Simulation summary

revTPSS run on TiMnGe (P-62m) finished: heat of formation = -0.60 eV atom⁻¹
r2SCAN run on cubic Y₂O₃ (Ia-3) finished: V/N = 14.9 Å3/atom [lab value: volume = 15.07 Å³/atom (298 K, diffraction)]
r2SCAN0 run on pyrochlore La₂Zr₂O₇ finished: heat of formation = -3.89 eV atom⁻¹ [lab value: formation enthalpy = -4102 kJ/mol (powder, 298 K, high-temperature oxide melt drop solution calorimetry)]
r2SCAN+rVV10 run on BaAu₂Bi₂ (I4/mmm) finished: DOS at EF with SOC = 0.43 per eV per atom
r2SCAN run on KNbO(P2O7) (P21/c) finished: ⟨V_Bader⟩(K) = 20.8 Å3, ⟨V_Bader⟩(Nb) = 9.3 Å3, ⟨V_Bader⟩(P) = 2.9 Å3, ⟨V_Bader⟩(O) = 17.0 Å3
r2SCAN+rVV10 with HSE06 band edges run on BaSnS₃ (Pnma), H interstitial, in the growth that favours it most (remark: further charges may be stable) finished: energy of defect formation with the Fermi level at the gap centre = 0.64 eV
r2SCAN+rVV10 run on Ga₂AsP(112) [zincblende (110)]/ZnTe(110) stack finished: interfacial work of separation = 0.36 J m-2, shortest interfacial contact distance = 2.34 Å, interface dipole potential step ΔV = 0.07 eV
r2SCAN+rVV10 run on amorphous Hf₀.₆₂Ti₀.₃₈O₂ (remark: a learned potential made the glass) finished: volumetric mass density = 7.41 g cm⁻³
LDA run on RbZnAs (P6₃/mmc) finished: V/N = 26.4 Å3/atom
r2SCAN run on GeSe (P6₃/mmc), at 0.5 GPa finished: ΔV/V0 = -0.840 %
PBEsol run on Ti₅Ge (Cmmm), (010) face, 6.4 Å film finished: theoretical band gap = 0.00 eV
PET-OMat-S (machine-learned potential) run on ZrCu₄Al₈ (I4/mmm) finished: heat of formation = -0.27 eV atom⁻¹
r2SCAN run on Ta₂Nb (I4/mmm) finished: ε2 at 3 eV excluding the intraband (Drude) term = 17, ε2 at 5 eV excluding the intraband (Drude) term = 19
r2SCAN run on Lu2Ru2O7 (Fd-3m), Lu 4d core level, reference: lutetium, in space group 194 finished: core-electron binding energy shift (ΔCEBE) = 0.31 eV, initial-state component of the XPS chemical shift = -1.45 eV, final-state contribution to the core-level shift = 1.75 eV
HSE06 run on CoNpI6 (C2/m) finished: theoretical band gap = 1.96 eV
r2SCAN with HSE06 band edges run on AgBi₂InS₅ (Cmc2₁), Ni dopant on an In site finished: N_unpaired (q = +1) = 0.00, N_unpaired (q = 0) = 1, N_unpaired (q = -1) = 2, N_unpaired (q = -2) = 1, N_unpaired (q = -3) = 0.00